Simulation summary

Within r2SCAN+U, orthorhombic Sr6Ti3MoO14 [Pmm2, #25] is found to have an elastic modulus c11 of 314 GPa, an elastic modulus c12 of 80.0 GPa, an elastic modulus c13 of 87.5 GPa, an elastic modulus c22 of 290 GPa, an elastic modulus c23 of 91.6 GPa and an elastic modulus c33 of 270 GPa.
Within DFT-r2SCAN, Ce2Ni3Os [R-3m] is found to have a 5d-projected local density of states at the Fermi level per eV per cerium atom of 0.50, a 4f-projected local density of states at the Fermi level per eV per cerium atom of 1.38, a 3d-projected local density of states at the Fermi level per eV per nickel atom of 0.51 and a 5d-projected local density of states at the Fermi level per eV per osmium atom of 0.36.
Within r2SCAN+rVV10, triclinic C22H22CoN4O6 [P-1, #2] is found to have an energy above the convex hull of 194 meV atom⁻¹, a cohesion energy of 5.02 eV/atom and a ρ of 1.53 g cm⁻³.
Within DFT-r2SCAN, tetragonal MgIr2O6 [P4_2/mnm, #136] is found to have a small-sphere absorption in water over the 400–700 nm range of 24 μm²/μm³ and a small-sphere absorption in water over the 700–1350 nm range of 12 μm²/μm³.
Within DFT-r2SCAN, orthorhombic Nb12RuAu3 [Pmmm, #47] is found to have a calculated bandgap of 0.00 eV.
Au3VS3Te [R3m] was studied in DFT-PBEsol, where its ρ equals 7.245 g cm⁻³, its mean nearest-neighbour distance equals 2.357 Å, its a equals 8.465 Å, its lattice parameter c equals 9.591 Å and its mean bond length between the Au site and its 6 nearest neighbours equals 2.635 Å.
Within r2SCAN+U and HSE06, monoclinic CrF2 (chromium(II) fluoride) [P2_1/c, #14] is found to have a wavenumber of the highest-lying longitudinal polar phonon of 621 1/cm.
Within r2SCAN+U, rhombohedral CrMoF6 [R-3, #148] is found to have a m_e* (DOS) of 6.1 m_0, a CB effective density of states at 300 K of 3.8e+20 per cm³, an energy of the next same-spin conduction band above the lowest conduction band of 0.00 eV, a spin splitting between the conduction band edges of 0.74 eV, an effective mass of holes of 12 m_0 and a hole DOS mass m_dh of 14 m_0.
Within DFT-r2SCAN, monoclinic Rb3HoTm2O6 [C2/m, #12] (remark: 4f levels left out) is found to have an energy above the convex hull of 1 meV atom⁻¹ and a ρ of 7.17 g cm⁻³.
Within the study of a defect (r2SCAN+rVV10, against HSE06's band edges), a H_i center in triclinic TeSe [P1, #1] is found to have a formation energy of the defect with the Fermi level at mid-gap, under growth conditions that favour it of 1.43 eV.
Within r2SCAN+rVV10 shifted to the HSE06 gap, tetragonal Rb2SnBr2F4 [I4/mmm, #139] is found to have an ordinary-ray index of refraction at a wavelength of 589 nm of 1.60 and a real part of the refractive index for E ∥ c at 589 nm of 1.73.
Within DFT-r2SCAN, orthorhombic KNbO3 (potassium niobate) [Amm2, #38] ([001]–[100] shear strain: +1.12%) (remark: without LO-TO splitting) is found to have a highest Γ-point phonon frequency of 605 1/cm. In experiments on unstrained KNbO3 (orthorhombic perovskite, Amm2), the highest zone-centre phonon is 601 cm⁻¹ (ceramic, Raman).